- CoP2O6 (C2/c): r²SCAN+U hydrostatic pressure coefficient of the energy gap -19.1 meV/GPa, calculated band gap volume deformation potential 1.29 eV, calculated volume deformation potential of the minimum direct band gap 1.25 eV, slope of ln(magnetic moment) vs. ln(volume) 0.01, hydrostatic bulk modulus 67.9 GPa
- Bi₄Se₃(0001)/MgO(100) stack: r²SCAN+rVV10 with HSE06 band edges (remark: this method failed a lab check: a barrier's change between two metals on one substrate) φBn 4.33 eV, φBp 2.36 eV
- YCrO4F (C2/m), electrons: r²SCAN + SOC peak thermoelectric power factor per relaxation time at room temperature 5.7 ×10¹⁰ W/(m K² s), peak thermoelectric power factor per relaxation time at 600 K 12 ×10¹⁰ W/(m K² s), peak thermoelectric power factor per relaxation time at 900 K 15 ×10¹⁰ W/(m K² s)
- CdK₂O₄Pd (P2/m): r2SCAN meta-GGA principal EFG component Vzz at the Cd site 17.1 ×10²¹ V/m², (Vxx − Vyy)/Vzz at the Cd site 0.18
- CuF₆Ti (P1̄): r2SCAN meta-GGA C44 34.8 GPa, C55 35.8 GPa, C66 26.9 GPa, C14 17.1 GPa, C15 -1.8 GPa, C16 4.4 GPa
- Co₄Cu₃Ni (R3̄m), at 2.5 GPa: DFT (PBEsol) a-axis lattice constant 4.945 Å, lattice constant c 12.12 Å, ρ 9.417 g/cm^3, mean nearest-neighbor separation 2.472 Å, shortest Co–X distance (X in the first shell) 2.472 Å, maximum first-shell Co–neighbour separation r_max 2.473 Å
- CaCdO₄Sn (Imma): r²SCAN shifted to the HSE06 gap refractive index na at 589 nm 1.93, refractive index along the b axis at 589 nm 1.90, refractive index for 589 nm light polarised parallel to the c-axis 1.93
- CF/CdPSe₃ bilayer: r²SCAN+rVV10 with HSE06 band edges (remark: this method failed a lab check: barrier for holes) valence band offset Ev(CdPSe₃) − Ev(CF) 2.81 eV
- AgAlSSe (I4̄2d), random solid solution: r2SCAN meta-GGA mixing enthalpy 5.8 meV atom⁻¹, regular solution parameter Ω 0.046 eV per shared site, ρ 4.47 g/cm^3, excess volume relative to Vegard's law -0.2 %
- NbWO4 (Cmmm): RPA@r²SCAN formation energy from the elements -2.23 eV/atom
- AsNbP (P2/m), 1 + 1 superlattice: rVV10 (remark: doubtful: it includes the strain energy of another functional's geometry) formation energy from the elements -0.50 eV/atom
- C₃₂H₁₆O₆ (P2₁/c), at 3 GPa: r²SCAN+D3(BJ) cell volume per atom 8.7 Å3/atom; vs lab value: C32H16O6 (P21/c) at ambient pressure: volume = 10.56 Å³/atom (diffraction)
- Bi₂O₄Sr (C2/m), -2% biaxial strain in the (100) plane: MACE-MPA-0+D3(BJ) (machine-learned potential) cell volume per atom 17.8 Å3/atom
- GaLi₃N₂ (Ia3̄): r2SCAN meta-GGA vibrational Helmholtz energy A_vib at 50 K 79 meV atom⁻¹, vibrational Helmholtz energy A_vib at 100 K 78 meV atom⁻¹, vibrational Helmholtz energy A_vib at 200 K 74 meV atom⁻¹, vibrational Helmholtz energy A_vib at 298 K 63 meV atom⁻¹, vibrational Helmholtz energy A_vib at 600 K -4 meV atom⁻¹, vibrational Helmholtz energy A_vib at 1000 K -147 meV atom⁻¹
- CuF₆Pt (P1̄), Cr_Pt, 1 in 6: r2SCAN meta-GGA ΔE_sub -5.89 eV
- GaLaSn₂ (P4/mmm): r2SCAN meta-GGA C11 99.7 GPa, C12 39.5 GPa, C13 42.7 GPa, C33 94.9 GPa, C44 40.9 GPa, C66 43.5 GPa
- C₂CsCu (P4/mmm): DFT (PBEsol) lowest optical phonon frequency at Γ (imaginary shown as negative) 26.91 cm^-1, mean electronic dielectric constant ε∞ 3.766, n_avg (long-wavelength limit, mean over directions) 1.941
- VPdCu (P4/nmm): r²SCAN + SOC m_orb(V) for M ∥ c -0.001 μB, orbital contribution to the V magnetic moment with spins oriented along the a axis -0.003 μB
- CoMn₂Sn₃ (Cmmm): DFT (PBEsol) resistivity at room temperature with current parallel to a 47 μΩ cm, 300 K resistivity in the b direction 71 μΩ cm, c-axis resistivity at room temperature 6.3 μΩ cm
- open-framework Si (Si24), Al_Si, site 8f at 0 0.43 0.16: r²SCAN with HSE06 band edges (−/0) charge transition level below the CBM 1.00 eV; vs lab value: Si (Fd-3m): defect level above the valence band = 0.072 eV (for Al, acceptor, shallow)
- B₄Mo₃Ta₃ (Amm2): r2SCAN meta-GGA colour parameter L* 77, a* (CIELAB colour) 1, CIELAB yellow-blue coordinate b* -2, metric chroma C*ab 2
- Ba₃CeNi₂O₈ (P3̄m1): r²SCAN+U energy above the convex hull 113 meV atom⁻¹, ρ 5.72 g/cm^3
- Ga4As3N (P-43m): r2SCAN meta-GGA G 52.5 GPa, tensile modulus 131 GPa, Poisson's coefficient ν 0.25, ρ 5.54 g/cm^3, hydrostatic bulk modulus 88.0 GPa, A^U 0.36
- La₂O₅Si (C2/c): r2SCAN meta-GGA hydrostatic pressure coefficient of the energy gap 66.7 meV/GPa, calculated band gap volume deformation potential -4.75 eV, calculated volume deformation potential of the minimum direct band gap -4.75 eV, hydrostatic bulk modulus 71.2 GPa
- CrO₂₄P₆Ti₃V₂ (R3): r²SCAN+U net spin moment 0.11 μB per atom
- NbS₂SeTeW (Pm): r²SCAN+rVV10 cell volume per atom 21.3 Å3/atom
- BaSiO₃(001) grown on AlInP₂(001) [zincblende (100)]: r²SCAN+rVV10 interface separation energy 0.86 J m-2, shortest nearest-neighbour distance across the interface 2.15 Å, dipole-induced potential shift at the interface -1.87 eV
- BaCu₂Se₄Si (P3₂21): r2SCAN meta-GGA B/G ratio 1.86, longitudinal speed of sound 4.20 km s⁻¹, shear-wave speed cs 2.35 km s⁻¹, Debye-averaged speed of sound 2.62 km s⁻¹, θD 269 K, theoretical minimum κL 0.59 W m-1 K-1
- O₁₂Ta₆Y (Imm2): r2SCAN meta-GGA spectral width of the hyperbolic region 0.00 eV, CIELAB chroma C*ab 8, lightness in CIE L*a*b* colour space 48, CIELAB red–green component 4, yellowness (b*) -7, smallest principal plasma frequency ħω_p 1.52 eV
- BCo₂GeLa (I4mm): r2SCAN meta-GGA (remark: metallic, and in good metals electrons carry most of the heat) electronic thermal conductivity from the Wiedemann–Franz law at room temperature 21 W m-1 K-1, B/G ratio 1.73, longitudinal speed of sound 5.39 km s⁻¹, shear-wave speed cs 3.08 km s⁻¹, Debye-averaged speed of sound 3.42 km s⁻¹, θD 410 K, theoretical minimum κL 1.0 W m-1 K-1
- Gd3ScO (Pm-3m), at 4.5 GPa: WC (remark: not the ground state) calculated band gap 0.00 eV
- InNaTe₄Zn₂ (I4̄2m), temperature: 300, mass of: Na, mass: 6.9: Boltzmann equation in r²SCAN+rVV10, with Na's mass set to 6.9 r2SCAN Boltzmann-transport lattice thermal conductivity κ_lat at room temperature, averaged over x, y and z, with the mass of one element artificially changed 1.71 W m-1 K-1, phonon thermal conductivity κph in the highest-κ direction at room temperature, from the Boltzmann equation with r2SCAN and a modified mass for one element 1.85 W m-1 K-1, lowest directional κL at room temperature (r2SCAN, phonon BTE, mass of one element altered) 1.42 W m-1 K-1, r2SCAN-BTE phonon thermal conductivity anisotropy factor (highest/lowest direction) at room temperature after changing the atomic mass of one element 1.30, isotopically pure average lattice thermal conductivity at room temperature (r2SCAN, BTE, one element's mass changed) 1.73 W m-1 K-1, average phonon linewidth-to-frequency ratio at room temperature from the r2SCAN Boltzmann transport equation with the mass of one element modified 2.60 %